Task: estimate the DD-r2SCANH result for ordered CsCl0.25Br0.75 [Pm-3m].
Answer: calculated direct gap Eg,dir 7.606 eV

Task: estimate the DD-r2SCANH result for GaPOS3 [P1] (+2.4% uniaxial deformation along [001], cell otherwise fixed).
Answer: calculated direct gap Eg,dir 5.060 eV

Task: estimate the r2SCAN meta-GGA result for KLiZnO2 [C2/m] (under uniaxial strain of +1.2% in the [001] direction).
Answer: calculated direct gap Eg,dir 2.869 eV

Task: estimate the HSE06 hybrid DFT result for InGa2AlP4 [P-4m2] ((001) biaxial strain, ε = +0.5%).
Answer: calculated direct gap Eg,dir 2.164 eV

Task: estimate the RS-DDH result for zinc telluride [F-43m] (sheared by +4.5% between the [110] and [001] axes).
Answer: calculated direct gap Eg,dir 1.965 eV
When unstrained ZnTe (F-43m) is measured, the band gap is 2.26 eV (298 K).

Task: estimate the GW (G₀W₀@PBEsol) result for CsNaO8BrCl [R3m].
Answer: calculated direct gap Eg,dir 7.514 eV and median ħω of optical transitions 15.66 eV

Task: estimate the WC result for a (0001) slab of cadmium(II) oxide [P6_3/mmc] (slab thickness = 7.1 Å).
Answer: calculated direct gap Eg,dir 0.439 eV
When bulk CdO (rocksalt, Fm-3m) is measured, the smallest direct gap is 2.3 eV (optical band gap).

Q: What does revM11 give for In3Al3Sb2As4 [P3m1] (at 4 GPa)?
A: The calculated direct gap Eg,dir is 5.331 eV.

Task: estimate the GW (G₀W₀@r2SCAN) result for C28H12F4N4O2S2 [P-1].
Answer: calculated direct gap Eg,dir 1.437 eV

Q: What does HSE06 hybrid DFT give for ordered MgSe0.125Te0.875 [Pmm2]?
A: The calculated direct gap Eg,dir is 3.051 eV and the harmonic average of the effective mass of holes over crystal directions is 0.448 mₑ.

Task: estimate the DFT (PBEsol) result for BaWN3 [C2/m].
Answer: calculated direct gap Eg,dir 1.219 eV

Q: What does HSE06+D3 give for WSSe [P-6m2]?
A: The calculated direct gap Eg,dir is 1.346 eV.
As measured, WSSe (alloy, P63/mmc) has an optical gap of 1.77 eV (1 layer, micro-photoluminescence peak).

Q: What does DD-RSH-CAM give for HfZr2SiC4 [P3m1] (at 2.5 GPa)?
A: The calculated direct gap Eg,dir is 1.534 eV.

Q: What does HSE06+D3 give for C5H8NO3PS [P2_1/c]?
A: The calculated direct gap Eg,dir is 3.634 eV.

Task: estimate the r2SCAN+D3(BJ) result for RbTlCuAuI4 [C2] (under uniaxial strain of +0.5% in the [100] direction).
Answer: calculated direct gap Eg,dir 2.606 eV

Task: estimate the r2SCAN+D3(BJ) result for S [Pnnm] (-1.5% biaxial strain in the (001) plane).
Answer: calculated direct gap Eg,dir 2.495 eV

Q: What does GLLB-SC give for Ca2Si3O8 [C2/m] (-1% biaxial strain in the (001) plane)?
A: The calculated direct gap Eg,dir is 8.594 eV.

Task: estimate the PBE0 result for In5AlN6 [R3].
Answer: calculated direct gap Eg,dir 1.987 eV

Task: estimate the DD-RSH-CAM result for Sr2Sc2O5 [P4/mmm] (under uniaxial strain of -1% in the [100] direction).
Answer: calculated direct gap Eg,dir 4.823 eV

Q: What does evGW0@r2SCAN give for gallium(III) arsenide [P4_2/mnm] ((001) biaxial strain, ε = +1.2%)?
A: The calculated direct gap Eg,dir is 1.480 eV.
Measurements on unstrained GaAs (F-43m) find a band gap of 1.42 eV (300 K, bulk).

Task: estimate the r2SCAN meta-GGA result for lutetium(III) telluride [R-3].
Answer: calculated direct gap Eg,dir 1.523 eV

Q: What does r2SCAN50 give for Hg3HfSe2Br6 [P21/c] (+3.38% shear strain between [100] and [010])?
A: The calculated direct gap Eg,dir is 5.702 eV.

Q: What does r2SCAN+rVV10 give for Pb2Li2STeF2 [P4mm] (on the lattice of Ba2Li2STeF2)?
A: The calculated direct gap Eg,dir is 1.469 eV.

Q: What does HSE06 hybrid DFT give for tetragonal PTO ((110) biaxial strain, ε = +3%)?
A: The calculated direct gap Eg,dir is 4.006 eV, the E(ε) − E(0) is 11.34 meV per atom and the average in-plane normal stress (+ tensile, − compressive) is 4.814 GPa.